Computed values

When K3NbO(HF2)F5 (C2/c) is calculated with DFT-HSE06, the calculated direct gap Eg^dir is 6.31 eV and the calculated band gap with SOC is 6.30 eV.

We ran DFT-HSE06 on Rb2Al2O(PO4)2 (P-1) and found that its calculated direct gap Eg^dir is 6.90 eV and its calculated band gap with SOC is 6.72 eV.

We ran DFT-HSE06 on C12H16B2CaO6 (P-1) and found that its calculated direct gap Eg^dir is 5.19 eV and its calculated band gap with SOC is 5.16 eV.

We ran GW (G0W0@r2SCAN) on Na3SmBr6 (R-3) (remark: 4f levels left out) and found that its calculated direct gap Eg^dir is 7.47 eV, its QP weight at the VBM is 0.81 and its quasiparticle weight at the conduction band minimum is 0.85.

We ran DFT-HSE06 on SbAsTe3 (C2/m) and found that its calculated direct gap Eg^dir is 0.64 eV.

When CrWO3 (P21/c) is calculated with DFT-HSE06, the calculated direct gap Eg^dir is 1.36 eV.

We ran DFT-HSE06 on Sr4Sn3O10 (I4/mmm) and found that its calculated direct gap Eg^dir is 4.10 eV.

When Tl5Cd8Te5F11 (P-4m2) is calculated with DFT-HSE06, the calculated direct gap Eg^dir is 2.10 eV and the calculated band gap with SOC is 1.78 eV.

We ran DFT-HSE06 on La2Se2S (Cmc21) and found that its calculated direct gap Eg^dir is 1.82 eV and its calculated band gap with SOC is 1.52 eV.

We ran DFT-HSE06 on Na3Sc3SnO8 (R-3m) and found that its calculated direct gap Eg^dir is 5.15 eV, its calculated band gap with SOC is 5.04 eV and its calculated smallest same-k valence-to-conduction gap with SOC is 5.14 eV.

We ran DFT-HSE06 on Fr2PdP2 (Cmcm) and found that its calculated direct gap Eg^dir is 1.87 eV, its calculated band gap with SOC is 1.41 eV and its calculated smallest same-k valence-to-conduction gap with SOC is 1.87 eV.

When BaMnPoO6 (P312) is calculated with DFT-HSE06, the calculated direct gap Eg^dir is 3.10 eV and the calculated band gap with SOC is 3.05 eV.

When RbMg4Bi2As (P4/mmm) is calculated with DFT-HSE06, the calculated direct gap Eg^dir is 1.12 eV, the calculated band gap with SOC is 0.61 eV and the calculated smallest same-k valence-to-conduction gap with SOC is 0.61 eV.

We ran DFT-HSE06 on C26H29NO6 (P1) and found that its calculated direct gap Eg^dir is 4.60 eV and its calculated band gap with SOC is 4.60 eV.

When SrCe(AsO4)2 (I-4) is calculated with DFT-HSE06, the calculated direct gap Eg^dir is 2.88 eV, the calculated band gap with SOC is 2.72 eV and the calculated smallest same-k valence-to-conduction gap with SOC is 2.75 eV.

We ran DFT-HSE06 on K2PmPuO6 (Fm-3m) (remark: 4f levels left out) and found that its calculated direct gap Eg^dir is 3.30 eV.

We ran DFT-HSE06 on Ba4Bi2O (I4mm) and found that its calculated direct gap Eg^dir is 1.07 eV, its calculated band gap with SOC is 0.49 eV and its calculated smallest same-k valence-to-conduction gap with SOC is 0.49 eV.

We ran DFT-HSE06 on Cu2ZrTeSeS (C2/m) and found that its calculated direct gap Eg^dir is 0.84 eV, its calculated band gap with SOC is 0.49 eV and its calculated smallest same-k valence-to-conduction gap with SOC is 0.77 eV.

When NaTlCu2F8 (I422) is calculated with DFT-HSE06, the calculated direct gap Eg^dir is 4.31 eV and the calculated band gap with SOC is 4.31 eV.

We ran GW (G0W0@r2SCAN) on cubic boron monoarsenide (F-43m) and found that its calculated direct gap Eg^dir is 4.29 eV, its QP weight at the VBM is 0.81, its quasiparticle weight at the conduction band minimum is 0.82, its calculated band gap with SOC is 2.00 eV and its calculated smallest same-k valence-to-conduction gap with SOC is 4.09 eV. In experiments on it, the smallest direct gap is 4.12 eV (298 K, ellipsometry) and the band gap is 1.8 eV (approximate value).

We ran DFT-HSE06 on shortite Na2Ca2(CO3)3 and found that its calculated direct gap Eg^dir is 6.66 eV and its calculated band gap with SOC is 6.66 eV. Experimentally, Na2Ca2(CO3)3 (Amm2) has an optical gap of 6.05 eV (powder, UV cutoff edge in diffuse reflectance).

We ran DFT-HSE06 on SrEuPBr (R3m) and found that its calculated direct gap Eg^dir is 1.37 eV.

When Na3NpSb2Se6 (C2/m) is calculated with DFT-HSE06, the calculated direct gap Eg^dir is 2.02 eV.

We ran r2SCAN+U on Co4VO6(PO4) (C2) and found that its calculated direct gap Eg^dir is 1.57 eV.

We ran DFT-HSE06 on Tl2Cu3Br8 (C2/m) and found that its calculated direct gap Eg^dir is 0.79 eV.

We ran DFT-HSE06 on Cd2ZnSe2S (Cmc21) and found that its calculated direct gap Eg^dir is 1.98 eV and its calculated band gap with SOC is 1.90 eV.

When beryllium monosulfide (P63mc) is calculated with DFT-r2SCAN, the calculated direct gap Eg^dir is 4.76 eV.

We ran DFT-HSE06 on CeSc2I6 (C2/m) and found that its calculated direct gap Eg^dir is 0.53 eV.

When CdSc2S4 (Fd-3m) is calculated with B3LYP, the calculated direct gap Eg^dir is 2.34 eV. As measured, it has a band gap of 2.3 eV (spinel).

We ran DFT-HSE06 on SnBS3 (P21/c) and found that its calculated direct gap Eg^dir is 2.43 eV, its calculated band gap with SOC is 2.38 eV and its calculated smallest same-k valence-to-conduction gap with SOC is 2.41 eV.

We ran r2SCAN+rVV10 on MgScSbO5 (Cc) and found that its calculated direct gap Eg^dir is 4.06 eV.

When Rb2CdZnP2 (P-6m2) is calculated with r2SCAN+rVV10, the calculated direct gap Eg^dir is 0.50 eV.